{"formula": "Y2Cu7Ga3", "sg": "P2/m", "xc": "r2SCAN", "absorption of a small sphere in water (400 to 700 nm) [μm²/μm³]": 24, "absorption of a small sphere in water (700 to 1350 nm) [μm²/μm³]": 4.7}
{"formula": "PdInGa(210) surface", "sg": "F-43m", "xc": "r2SCAN", "surface energy [J/m2]": 0.95}
{"formula": "LiZnAsO4", "sg": "I-4", "case": "cell parameters taken from LiZnPO4", "xc": "SevenNet-l3i5+D3(BJ) (machine-learned potential)", "lowest optical phonon at the zone centre (negative if imaginary) [cm⁻¹]": 153.9}
{"formula": "Ba2ZnGa", "sg": "P2_1/m", "xc": "r2SCAN", "shear modulus [GPa]": 12.8, "Young's modulus [GPa]": 32.8, "Poisson ratio": 0.28, "density [g/cm³]": 4.94, "hydrostatic bulk modulus [GPa]": 24.5, "universal anisotropy index": 1.3}
{"formula": "Rb2AgCuBr4Cl2", "sg": "I4/mmm", "xc": "r²SCAN+U+rVV10", "absorption of a small sphere in water (400 to 700 nm) [μm²/μm³]": 18, "absorption of a small sphere in water (700 to 1350 nm) [μm²/μm³]": 30}
{"formula": "Cs4AgI3", "sg": "Cmmm", "xc": "r²SCAN+rVV10 shifted to the HSE06 gap", "refractive index at long wavelengths": 1.83, "electronic permittivity": 3.37, "refractive index at 589 nm": 1.99, "birefringence at long wavelengths": 0.013, "birefringence at 589 nm": 0.066, "onset of direct absorption at 1 per μm [eV]": 2.68}
{"formula": "MnTcO3(101) surface", "sg": "Pnma", "xc": "r²SCAN+U", "surface energy [J/m2]": 1.77}
{"formula": "Zr2PdSi2", "sg": "C2/m", "xc": "r2SCAN", "formation energy [eV/atom]": -0.98}
{"formula": "NaCrSe2", "sg": "P-3m1", "case": "at 1.5 GPa", "xc": "HSE06", "volume [Å³/atom]": 20.3, "observed": "NaCrSe2 (R-3m) at ambient pressure: volume = 20.50 Å³/atom (300 K, diffraction)"}
{"formula": "TiNbAlN(11-20) surface", "sg": "P-6m2", "case": "thickness t = 7.5 Å", "xc": "SevenNet-l3i5 (machine-learned potential)", "surface energy [J/m2]": 1.73}
{"formula": "Zr3WSe6", "sg": "R-3", "xc": "PBEsol", "density of states within about 0.2 eV of the Fermi level [states/eV per atom]": 0.613}
{"formula": "MnFeCoSi", "sg": "F-43m", "xc": "r2SCAN", "formation energy [eV/atom]": -0.31}
{"formula": "V2Si2O7", "sg": "P-31m", "case": "temperature: 300", "xc": "r²SCAN+U", "share of the heat-carrying phonons' scattering that is by four-phonon collisions at 300 K by the Boltzmann equation in r2SCAN+U [%]": 7.5, "free path beyond which half of the heat is carried at 300 K by the Boltzmann equation in r2SCAN+U [nm]": 113.4}
{"formula": "sulvanite-type copper vanadium telluride", "sg": "P-43m", "xc": "AMSET without the carriers' screening of phonons (r²SCAN's bands fitted to HSE06's, with spin-orbit coupling)", "mobility of holes at 600 K by AMSET [cm²/(V s)]": 159, "Seebeck coefficient with 10¹⁹ holes per cm³ at 600 K by AMSET [μV/K]": 360, "mobility of holes at 600 K by AMSET along the second-best axis [cm²/(V s)]": 159, "rate at which polar phonons scatter holes in the pure crystal at 600 K [per ps]": 19.7, "share of polar phonons in the pure crystal's scattering of holes at 600 K [%]": 89, "conductivity with 10¹⁹ holes per cm³ at 600 K by AMSET [S/cm]": 167}
{"formula": "Au3Zn4Ga", "sg": "P4/mmm", "xc": "r2SCAN", "absorption of a small sphere in water (400 to 700 nm) [μm²/μm³]": 8.4, "absorption of a small sphere in water (700 to 1350 nm) [μm²/μm³]": 2.4}
{"formula": "La4RuGe", "sg": "C2/c", "xc": "r2SCAN", "quadrupole coupling size (Ge) [MHz]": 31.8, "highest NQR line (Ge) [MHz]": 5.23}